Computed values

formula; space group; system; theory; remark; result; experiment
PbTi2O6; C2/m; interstitial Pb; r2SCAN with HSE06 band edges; further charges may be stable; "transition level (4+/3+) above E_v 2.07 eV; transition level (4+/3+) below E_c 0.15 eV; triple donor level (3+/2+) above E_v 2.14 eV; triple donor level (3+/2+) below E_c 0.09 eV; double donor level (2+/+) above E_v 2.19 eV; double donor level (2+/+) below E_c 0.04 eV"; -
ordered Mg1.5Zn0.5Cu; Cmmm; -; r²SCAN; -; "electronic DOS in a window of about ±0.2 eV centered on the Fermi energy 0.270 states/eV per atom; Drude plasma energy ħω_p averaged over directions 8.000 eV; bulk resistivity × MFP, directional mean 9.630 10⁻¹⁶ Ω m²"; -
Y3Mg3RhAl2; P-62m; -; r²SCAN; -; "free-carrier plasma frequency 3.30 eV; rms Fermi velocity ⟨v_F²⟩^(1/2) 3.37 ×10⁵ m/s; ρλ 16.7 ×10⁻¹⁶ Ω m²; minimum unscreened plasma frequency 3.07 eV; maximum Drude plasma frequency 3.73 eV; ρ_0λ along the best axis 12.9 ×10⁻¹⁶ Ω m²"; -
CuSiF6·4H2O; P2_1/c; -; r2SCAN+U+rVV10; -; saturation magnetic polarisation J_s 0.068 T; -
a-Be0.7Si0.3O1.3 on top of GaN; -; -; r2SCAN with hybrid band edges; "a learned potential made the glass; this method failed a lab check: barrier for electrons"; conduction band discontinuity (barrier for electrons) 3.736 eV; -
wurtzite GaN; -; tungsten at an interstitial site (W(i)); HSE; further charges may be stable; "double donor level (2+/+) above E_v 2.79 eV; double donor level (2+/+) below E_c 0.41 eV"; -
SnPt3Se8; P-3m1; -; rVV10; -; electronic DOS in a window of about ±0.4 eV centered on the Fermi energy 0.253 states/eV per atom; -
BaNi2(AsO4)2; R-3; -; r2SCAN+U; without LO-TO splitting; highest-frequency Γ mode without LO–TO splitting 904 cm-1; -
Ra4Au3; C2/m; -; r²SCAN; -; "PDOS(E_F) of radium 6d orbitals per eV per atom of Ra 0.60; PDOS(E_F) of gold 5d orbitals per eV per atom of Au 0.018"; -
Li3Mn(PO4)2; C2/c; -; r2SCAN+U; -; net spin moment 0.29 μB/atom; -
BaSb2O6; P4/mmm; -; HSE; -; V/N 13.8 Å3/atom; BaSb2O6 (P-31m): volume 15.59 Å³/atom (294 K, diffraction)
atokite (Pd3Sn); -; (1 1 0)-oriented surface, outermost layer PdSn, subsurface 2 Pd and, on the other side, outermost layer 2 Pd, subsurface PdSn; r²SCAN; -; "average surface energy 1.50 J/m²; azimuthally averaged mean surface stress (tensile > 0) 0.9 N/m"; -
amorphous Ti50Zr35Ta15 oxide; -; -; r2SCAN+rVV10; a learned potential made the glass; "average BEC of O -2.61 e; average BEC of Ta 6.24 e; average BEC of Ti 5.12 e; average BEC of Zr 5.51 e"; -
SmZrF7; P2_1; -; r²SCAN; -; "refractive index for light polarized at θ = 77° from z and φ = 0° from x 1.486; refractive index n_b (E ∥ b) 1.490; refractive index for polarisation parallel to the c-axis 1.497"; -
Nb2Cu3Zn; P63/mmc; -; r²SCAN; -; "shortest Cu–Cu bond length 2.42 angstrom; shortest Cu–Zn bond length 2.45 angstrom; shortest Nb–Cu bond length 2.83 angstrom"; -
TlCu3Te3; R-3; -; r2SCAN+rVV10; -; "average partial charge on thallium by Bader partitioning 0.47 e; average partial charge on copper by Bader partitioning 0.22 e; average partial charge on tellurium by Bader partitioning -0.37 e"; -